DFT results

When Sn3STe2 (P-3m1) is calculated with PET-OMAD-S (machine-learned potential), the standard entropy at 298.15 K is 290.16 J/(mol K). We ran PET-OMAD-S (machine-learned potential) on wurtzite ZnS (at 7.5 GPa) and found that its standard entropy at 298.15 K is 56.24 J/(mol K). Experiment gives ZnS (phase not stated) at ambient pressure a standard entropy of 57.7 J/(mol K) (298 K). When WVN2 (P-6m2) is calculated with PET-OMAD-S (machine-learned potential), the standard entropy at 298.15 K is 63.92 J/(mol K). When InAlN2 (P3m1) is calculated with GGA-PBEsol, the standard entropy at 298.15 K is 67.80 J/(mol K). When Ga2PSb (P3m1) is calculated with GGA-PBEsol, the standard entropy at 298.15 K is 132.04 J/(mol K). When α-CuGaO2 (at 20 GPa) is calculated with PET-OMAD-S (machine-learned potential), the standard entropy at 298.15 K is 77.96 J/(mol K). Experiment gives CuGaO2 (R-3m) at ambient pressure a standard entropy of 83.3 J/(mol K) (298 K). We ran PET-OMAD-S (machine-learned potential) on Cd3SnTe4 (P4/mmm) and found that its standard entropy at 298.15 K is 405.92 J/(mol K). When stishovite (SiO2) (P42/mnm) is calculated with DFT-LDA, the standard entropy at 298.15 K is 24.387 J/(mol K). In experiments on it, the standard entropy is 6.13 cal/(mol K) (stishovite, 298 K). When wurtzite BeO (at 6 GPa) is calculated with GGA-PBEsol, the standard entropy at 298.15 K is 13.622 J/(mol K). In experiments on BeO (hexagonal, P63mc) at ambient pressure, the standard entropy is 14 J/(mol K). When SrCu2Se2 (I4/mmm) is calculated with PET-OMAD-S (machine-learned potential), the standard entropy at 298.15 K is 212.60 J/(mol K). When rhombohedral Al4C3 (R-3m) (at 5 GPa) is calculated with GGA-PBEsol, the standard entropy at 298.15 K is 84.91 J/(mol K). When Al4C3 (trigonal, R-3m) at ambient pressure is measured, the standard entropy is 89 J/(mol K) (298.15 K). When Li3Al2 (R-3m) is calculated with PET-OMAD-S (machine-learned potential), the standard entropy at 298.15 K is 114.05 J/(mol K). When LiInSe2 (R-3m) is calculated with GGA-PBEsol, the standard entropy at 298.15 K is 150.44 J/(mol K). Measurements on LiInSe2 (Pna21) find a standard entropy of 146.6 J/(mol K) (298.15 K, adiabatic calorimetry). We ran GGA-PBEsol on KNbS2 (P63/mmc) and found that its standard entropy at 298.15 K is 103.76 J/(mol K). When Be (P6_3/mmc) is calculated with PET-OMAD-S (machine-learned potential), the standard entropy at 298.15 K is 8.968 J/(mol K). Measurements on it find a standard entropy of 9.5 J/(mol K) (298.15 K, evaluated compilation). We ran GGA-PBEsol on Pb3STe2 (P-3m1) and found that its standard entropy at 298.15 K is 308.94 J/(mol K).